Computed values

* tantalum silicide (Ta2Si) (space group I4/mcm), +3% biaxial (110) strain at constant perpendicular cell length: PBEsol EPC constant λ 0.437, 300 K electron mean free path 4.091 nm
* BaSnTeS (space group P4mm): r2SCAN+rVV10 formation energy -1.3 eV per atom
* silver tungsten fluoride (AgWF8) (space group P21): r2SCAN+U mass density 5.22 g/cm^3, ΔE vs. competing phases 65 meV per atom
* CaZr(BO3)2 (space group R-3): r2SCAN+U formation energy -3.3 eV per atom
* hafnium zirconium vanadium nitride (HfZrV2N4) (space group P4/mmm): MACE-MPA-0 (machine-learned potential) lowest zone-center optical phonon frequency (negative if imaginary) 85.59 1/cm
* lithium beryllium silicide (Li6BeSi2) (space group R-3m): PBE calculated band gap 0.0 eV
* potassium cadmium arsenide (K4CdAs2) (space group R-3m): PBE atomic volume 40 Å³/atom; vs lab value: volume 38.42 Å³/atom (diffraction)
* erbium scandium oxide (ErSc3O6) (space group R3): r²SCAN high-frequency relative permittivity 4.26, lowest zone-centre optical mode frequency 158 1/cm, top of the phonon spectrum at Γ with the LO–TO correction applied 703 1/cm, mean polar phonon frequency 302 1/cm
* B20-type MnGe: PBEsol lattice constant a 4.686 Å, mass density 8.236 g/cm^3, nearest-neighbor distance averaged over all atoms 2.388 Å, minimum atomic pair distance r_min 2.388 Å; vs lab value: a = 4.795 Å (B20 (FeSi type), X-ray powder diffraction)
* aluminum chromium fluoride (AlCrF6) (space group R-3), double counting: following, kelvin: 600: PBEsol+DMFT at 600 K, paramagnetic DMFT long-time local moment along one axis in the paramagnetic state, maximum over sites 2.9 μ_B, largest instantaneous local magnetic moment along one axis from DMFT 3.03 μ_B
* Pt2GeSiTe2 (space group P21): r²SCAN magnetic moment 0.0 μB per atom
* Li3Mn2Fe3O8 (space group P1): r²SCAN calculated Eg (direct) 1.34 eV
* Sb2O(SO4)2 (space group C2): r2SCAN+rVV10 mass density 3.57 g/cm^3, cohesive energy per atom 4.24 eV per atom
* Ca3Ag3AsP2 (space group P-6): SevenNet-0 (machine-learned potential) shear sound speed (polycrystalline) 2.108 km/s, θD from elastic constants 256.5 K
* aluminum tungsten ruthenium carbide (AlWRuC) (space group P-6m2): PBEsol lowest zone-center optical phonon frequency (negative if imaginary) 44.49 1/cm
* SnGe2SeTe2 (space group P3m1), Ga substituting for Ge (3-fold site), 1 in 8: r²SCAN calculated energy separation between the highest filled and lowest empty states 0.000 eV
* aluminum vanadium oxide (AlVO4) (space group P2/c): r2SCAN+rVV10 lowest zone-centre optical mode frequency 133 1/cm, top of the phonon spectrum at Γ with the LO–TO correction applied 877 1/cm, mean polar phonon frequency 281 1/cm
* KNa(NO2)2 (space group Pmm2): r²SCAN mass density 2.02 g/cm^3, ΔE vs. competing phases 73 meV per atom, cohesive energy per atom 3.76 eV per atom
* Pt2In3Al (space group I-42d): PBEsol mass density 10.11 g/cm^3, N(EF) 0.43 per eV per atom
* gallium phosphide (GaP), ε_biax = +1.2% in the (001) plane: SCAN orientationally averaged effective hole mass (harmonic average) 0.209 m_0, strain energy 3.786 meV per atom, mean biaxial stress (tension positive) 2.111 GPa; vs lab value: unstrained GaP (zincblende, F-43m): hole mass 0.5 m_e (300 K)
* magnesium zinc titanium oxide (MgZn3Ti2O8) (space group C2/m): r²SCAN mass density 4.92 g/cm^3, ΔE vs. competing phases 20 meV per atom, cohesive energy per atom 5.29 eV per atom
* cesium platinum chloride (Cs2PtCl4) (space group P4/mmm): r2SCAN+rVV10 magnetic moment 0.0 μB per atom
* YBiO2Br2 (space group Pmma): r²SCAN mass density 6.31 g/cm^3, ΔE vs. competing phases 10 meV per atom, cohesive energy per atom 4.67 eV per atom
* Ba2GeO4 (space group I4/mmm): HSE06@PBE calculated lowest direct band-gap energy E_dir 4.441 eV
* Sr2Mg15Hg2 intermetallic (space group R-3m): r²SCAN solar absorption efficiency of a flat surface 21 %, plasmonic figure of merit −ε′/ε″ at 350 nm 2.48, reflectance at 350 nm 79 %, daylight transmittance at a film thickness of 10 nm 23 %, polarization contrast in reflectance at 350 nm 1 points, ratio of the second-largest to the largest principal plasma energy 0.83
* Zn5SSe4 (space group R3m): PBEsol orientationally averaged effective hole mass (harmonic average) 0.250 m_0
* Mg-doped Al22Ga8In6N36: VASP (PBE+U) defect level position above Ev 0.3839 eV, log₁₀ of the hole capture coefficient Cp -5.48 cm³/s, emission energy 2.52 eV, electron capture coefficient (radiative) 0.348 10⁻¹³ cm³/s
* zinc beryllium oxide (Zn3Be2O5) (space group P21): PBE mass density 4.97 g/cm^3, ΔE vs. competing phases 36 meV per atom, cohesive energy per atom 4.55 eV per atom
* SrPSe3 (space group P21/c), ε_biax = -0.75% in the (001) plane: PBE strain energy 0.516 meV per atom, mean biaxial stress (tension positive) -0.272 GPa
* La4SbP3 (space group Pm-3m): PBEsol atomic volume 28 Å³/atom
* HfZrCN (space group P4/mmm): PBEsol direction-averaged ρλ 11.27 10⁻¹⁶ Ω m², basal-plane ρλ 11.73 10⁻¹⁶ Ω m², ρλ figure of merit for c-axis transport 10.44 10⁻¹⁶ Ω m², VRH Poisson's ratio 0.204, longitudinal wave velocity of the polycrystalline aggregate 7.124 km/s, shear sound speed (polycrystalline) 4.343 km/s
* niobium carbide (Nb5C6) (space group P63/mcm), +3.6% shear, axes [11-20] and [0001]: PET-OMat-S (machine-learned potential) strain energy 5.788 meV per atom, τ 4.241 GPa